DFT results

PET-OMat-S (machine-learned potential) run on monoclinic ZnIn2Se3S (Cm) finished: GH = 19.37 GPa, Hill Young's modulus EH = 49.24 GPa, highest Gamma-point phonon wavenumber of the calculated cell = 283.2 cm^-1, mixing energy relative to ZnIn2Se4 and ZnIn2S4 in the P-42m structure = 1.796 meV/atom, Poisson's ratio (Voigt–Reuss–Hill average) = 0.271, longitudinal acoustic velocity (polycrystalline average) = 3.560 km s⁻¹
DFT (PBEsol) run on monoclinic Cs2SrSn2Se4 (C2/m) finished: GH = 10.48 GPa, Hill Young's modulus EH = 27.12 GPa, Poisson's ratio (Voigt–Reuss–Hill average) = 0.293, longitudinal acoustic velocity (polycrystalline average) = 2.695 km s⁻¹, transverse elastic wave velocity in the polycrystal = 1.457 km s⁻¹, Debye temperature ΘD from the average sound velocity = 149.6 K
DFT (PBEsol) run on cubic silicon (Si) (Ia-3), at a pressure of 6 GPa finished: GH = 62.83 GPa, Hill Young's modulus EH = 159.7 GPa, C11 = 206.5 GPa, C12 = 71.06 GPa, C44 = 59.78 GPa, Poisson's ratio (Voigt–Reuss–Hill average) = 0.271 [lab value: Si (Fd-3m) at ambient pressure: shear modulus 66.5 GPa, Young's modulus 160 GPa (298 K), Poisson's ratio 0.28 (298 K)]
PET-OMat-S (machine-learned potential) run on ferroelectric orthorhombic hafnium oxide finished: GH = 109.2 GPa, Hill Young's modulus EH = 278.6 GPa, Poisson's ratio (Voigt–Reuss–Hill average) = 0.275, longitudinal acoustic velocity (polycrystalline average) = 5.829 km s⁻¹, transverse elastic wave velocity in the polycrystal = 3.247 km s⁻¹, Debye temperature ΘD from the average sound velocity = 480.5 K [lab value: HfO2 (P21/c): shear modulus 109.2 GPa (powder, sonic resonance at room temperature), Debye temperature 484 K (polycrystal, from elastic constants, from sonic-resonance elastic moduli); HfO2 (phase not stated): Young's modulus 220 GPa, Poisson's ratio 0.25 (bulk value)]
DFT (PBEsol) run on CsK2P (Fm-3m) finished: GH = 8.79 GPa, Hill Young's modulus EH = 22.55 GPa, C11 = 26.49 GPa, C12 = 12.68 GPa, C44 = 10.34 GPa
DFT (PBEsol) run on rhombohedral Tl2O6BrCl (R3m) finished: GH = 9.85 GPa, Hill Young's modulus EH = 25.16 GPa, C11 = 43.68 GPa, C12 = 18.26 GPa, C13 = 13.04 GPa
PET-OMat-S (machine-learned potential) run on LaRuIrB2 (I-4m2) finished: GH = 72.26 GPa, Hill Young's modulus EH = 181.9 GPa, C11 = 296.1 GPa, C12 = 104.0 GPa, C13 = 45.23 GPa, C33 = 193.2 GPa
MACE-MPA-0 (machine-learned potential) run on Mg2GeSiP4 (I-4) finished: GH = 28.67 GPa, Hill Young's modulus EH = 76.61 GPa, C11 = 119.6 GPa, C12 = 70.16 GPa, C13 = 66.13 GPa, C33 = 79.91 GPa
SevenNet-0+D3(BJ) (machine-learned potential) run on orthorhombic YGaO3 (Imma) finished: GH = 63.01 GPa, Hill Young's modulus EH = 168.7 GPa, Poisson's ratio (Voigt–Reuss–Hill average) = 0.339, longitudinal acoustic velocity (polycrystalline average) = 6.499 km s⁻¹, transverse elastic wave velocity in the polycrystal = 3.211 km s⁻¹, Debye temperature ΘD from the average sound velocity = 479.2 K
PET-OMAD-S (machine-learned potential) run on rhombohedral cesium bromide (CsBr) (R3m) finished: GH = 5.09 GPa, Hill Young's modulus EH = 13.46 GPa, ΔE relative to the CsCl-type structure = 9.64 meV/atom, Poisson's ratio (Voigt–Reuss–Hill average) = 0.323, longitudinal acoustic velocity (polycrystalline average) = 2.253 km s⁻¹, transverse elastic wave velocity in the polycrystal = 1.152 km s⁻¹ [lab value: CsBr (CsCl type, Pm-3m): shear modulus 8.9 GPa (single crystal, 286 K, Hill average of single-crystal constants, ultrasonic pulse), longitudinal speed of sound 2.491 km/s (single crystal, 286 K, Hill average of single-crystal constants, ultrasonic pulse), transverse speed of sound 1.408 km/s (single crystal, 298 K, Hill average of single-crystal constants, ultrasonic pulse); CsBr (Pm-3m): Poisson's ratio 0.27 (isotropic value compiled from measured elastic data); CsBr (cubic, Pm-3m): Young's modulus 23 GPa (293 K, polycrystalline average calculated from single-crystal elastic data)]
PET-OMAD-S (machine-learned potential) run on monoclinic Sc2Te2Se (Cc) finished: GH = 24.84 GPa, Hill Young's modulus EH = 64.72 GPa, highest Gamma-point phonon wavenumber of the calculated cell = 276.0 cm^-1, mixing energy relative to Sc2Se3 and Sc2Te3 in the R-3c structure = 19.37 meV/atom, Poisson's ratio (Voigt–Reuss–Hill average) = 0.303, longitudinal acoustic velocity (polycrystalline average) = 4.127 km s⁻¹
DFT (PBEsol) run on monoclinic Ba2AlGeP (P21/m) finished: GH = 16.78 GPa, Hill Young's modulus EH = 43.57 GPa, Poisson's ratio (Voigt–Reuss–Hill average) = 0.298, longitudinal acoustic velocity (polycrystalline average) = 3.571 km s⁻¹, transverse elastic wave velocity in the polycrystal = 1.915 km s⁻¹, Debye temperature ΘD from the average sound velocity = 206.3 K
PET-OMat-S (machine-learned potential) run on cubic SrPtGa (P213) finished: GH = 13.28 GPa, Hill Young's modulus EH = 36.94 GPa, C11 = 70.46 GPa, C12 = 49.42 GPa, C44 = 15.52 GPa, Poisson's ratio (Voigt–Reuss–Hill average) = 0.391
DFT (PBEsol) run on rhombohedral CsLiS (R-3m) finished: GH = 3.94 GPa, Hill Young's modulus EH = 9.64 GPa, C11 = 21.98 GPa, C12 = 4.77 GPa, C13 = 2.25 GPa
DFT (PBEsol) run on tetragonal Cs2N3Br (P4/mbm) finished: GH = 8.87 GPa, Hill Young's modulus EH = 22.53 GPa, C11 = 28.20 GPa, C12 = 11.98 GPa, C13 = 9.64 GPa
MACE-MPA-0 (machine-learned potential) run on orthorhombic Mg2CdSnSe4 (Pmm2) finished: GH = 27.46 GPa, Hill Young's modulus EH = 70.68 GPa, Poisson's ratio (Voigt–Reuss–Hill average) = 0.287, longitudinal acoustic velocity (polycrystalline average) = 4.183 km s⁻¹, transverse elastic wave velocity in the polycrystal = 2.286 km s⁻¹, Debye temperature ΘD from the average sound velocity = 264.9 K